First-principles data

With GW (G0W0 from r²SCAN), we obtain for K2PtSiTe4 in I4/mcm (start: r²SCAN) a calculated energy band gap of 2.13 eV.
Calculations on PaPu2O8 in P1 with DFT-HSE06 yield a calculated energy band gap of 2.36 eV.
Calculations on Ge12Si17P3 in P1 with DFT-r2SCAN yield a calculated energy band gap of 0.00 eV.
With DFT-HSE06, we obtain for antifluorite K2O in Fm-3m a calculated energy band gap of 3.15 eV.
Calculations on C24H22CuN4O4 in P-1 with DFT-HSE06 yield a calculated energy band gap of 3.12 eV.
Calculations on TaGe2 (tantalum digermanide) in I4/mcm with sX-LDA yield a calculated energy band gap of 0.00 eV. When TaGe2 (C40, P6222) is measured, the band gap is 0 eV (a metal, no gap).
Calculations on a slab cut parallel to the (001) plane of Ta3Mo (~11 Å thick ({332} of the parent cubic lattice), outermost Ta replaced by W) with HISS yield a calculated energy band gap of 0.00 eV.
With DFT-HSE06, we obtain for anorthite (CaAl2Si2O8) in P-1 a calculated energy band gap of 6.77 eV.
Calculations on Li3Ir2H9 in P63/mmc with DFT-r2SCAN yield a calculated energy band gap of 2.04 eV.
With DFT-HSE06, we obtain for a (001) slab of GeO2 (germanium(IV) oxide) in C2/m (film thickness 10.5 Å) a calculated energy band gap of 4.62 eV. When bulk GeO2 (rutile, P42/mnm) is measured, the band gap is 4.68 eV (10 K, optical absorption).
Calculations on MgGa2GeN4 in I-42m with DFT-r2SCAN yield a calculated energy band gap of 2.62 eV.
With DFT-HSE06, we obtain for HfSc5Ru8In2 in P2/m a calculated energy band gap of 0.00 eV.